HfAlNbN3 (space group P3m1); PBEsol+DMFT; electronic heat capacity coefficient: 2.484 mJ/(mol K²)
SnPd15Mg4 (space group P4/mmm); r²SCAN; convex hull distance ΔE_hull: 12 meV atom⁻¹; atomisation energy per atom: 4.05 eV/atom; density of states at the Fermi level: 0.82 per eV per atom; bare electronic specific heat coefficient γ: 38.8 mJ/(mol K²); ρ: 9.79 g/cc; formation energy with SOC: -0.462 eV/atom
OsAl (space group Pm-3m); r²SCAN; convex hull distance ΔE_hull: 30 meV atom⁻¹; atomisation energy per atom: 6.30 eV/atom; density of states at the Fermi level: 0.62 per eV per atom; bare electronic specific heat coefficient γ: 2.92 mJ/(mol K²); ρ: 13.4 g/cc; formation energy with SOC: -0.433 eV/atom [experimental value: density 13.288 g/cm³ (X-ray), formation enthalpy -77 kJ/mol, or -0.399 eV/atom (powder, direct synthesis calorimetry)]
Zn2La3Si4 (space group C2/m); r²SCAN; convex hull distance ΔE_hull: 0.0 meV atom⁻¹; atomisation energy per atom: 4.49 eV/atom; density of states at the Fermi level: 0.34 per eV per atom; bare electronic specific heat coefficient γ: 7.20 mJ/(mol K²); ρ: 5.53 g/cc
AgCoY2 (space group P4/mmm); PBEsol+DMFT; electronic heat capacity coefficient: 17.076 mJ/(mol K²)
SnFeRuZr (space group F-43m); PBEsol+DMFT; electronic heat capacity coefficient: 0.892 mJ/(mol K²)
Al3AuMg3Si2 (space group P-62m); r²SCAN; convex hull distance ΔE_hull: 7 meV atom⁻¹; atomisation energy per atom: 3.44 eV/atom; density of states at the Fermi level: 0.21 per eV per atom; bare electronic specific heat coefficient γ: 4.41 mJ/(mol K²); ρ: 4.29 g/cc; formation energy with SOC: -0.269 eV/atom
Co2CaSi2, film with its surfaces parallel to the (100) planes, ca. 10 Å thick; PBEsol+DMFT; electronic heat capacity coefficient: 11.650 mJ/(mol K²)
Al2Pd2Sr3 (space group Pbcm); r²SCAN; convex hull distance ΔE_hull: 31 meV atom⁻¹; atomisation energy per atom: 3.52 eV/atom; density of states at the Fermi level: 0.60 per eV per atom; bare electronic specific heat coefficient γ: 9.87 mJ/(mol K²); ρ: 4.74 g/cc
olivine manganese(III) phosphate (MnPO4); r²SCAN+U; entropy of lattice vibrations at 50 K: 3.6 J/(mol K); entropy of lattice vibrations at 100 K: 18.6 J/(mol K); entropy of lattice vibrations at 200 K: 55.8 J/(mol K); entropy of lattice vibrations at 298 K: 89.4 J/(mol K); entropy of lattice vibrations at 600 K: 169.8 J/(mol K); entropy of lattice vibrations at 1000 K: 239.4 J/(mol K)
RuBi2CaO8 (space group P2/m); r²SCAN; entropy of lattice vibrations at 50 K: 23 J/(mol K); entropy of lattice vibrations at 100 K: 74 J/(mol K); entropy of lattice vibrations at 200 K: 181 J/(mol K); entropy of lattice vibrations at 298 K: 270 J/(mol K); entropy of lattice vibrations at 600 K: 456 J/(mol K); entropy of lattice vibrations at 1000 K: 602 J/(mol K)
ThNF (thorium nitride fluoride) (space group R-3m); r²SCAN, quasi-harmonic to first order, at constant pressure, with the electrons' part, if any; C_p(300 K) from r2SCAN: 63.9 J/(mol K)
In3CoY3Ge2 (space group P-62m); r²SCAN; convex hull distance ΔE_hull: 28 meV atom⁻¹; atomisation energy per atom: 4.22 eV/atom; density of states at the Fermi level: 0.24 per eV per atom; bare electronic specific heat coefficient γ: 5.04 mJ/(mol K²); ρ: 6.99 g/cc
CoCu3 (space group R-3m); PBEsol+DMFT; electronic heat capacity coefficient: 34.896 mJ/(mol K²)
amorphous CaZrSiB alloy (atomic ratio Ca:Zr:Si:B = 54:7:15:24); r²SCAN (remark: a learned potential made the glass); density of states at the Fermi level: 0.56 per eV per atom; bare Sommerfeld coefficient: 1.6 ×10⁻⁴ k_B/K per atom
RhTi2 (space group I4/mmm); r²SCAN; convex hull distance ΔE_hull: 0.0 meV atom⁻¹; atomisation energy per atom: 5.60 eV/atom; density of states at the Fermi level: 0.40 per eV per atom; bare electronic specific heat coefficient γ: 2.82 mJ/(mol K²); ρ: 7.23 g/cc [experimental value: RhTi2 (phase not stated): Sommerfeld coefficient 4.74 mJ/(mol K²) (low-temperature specific heat), density 6.76 g/cm³]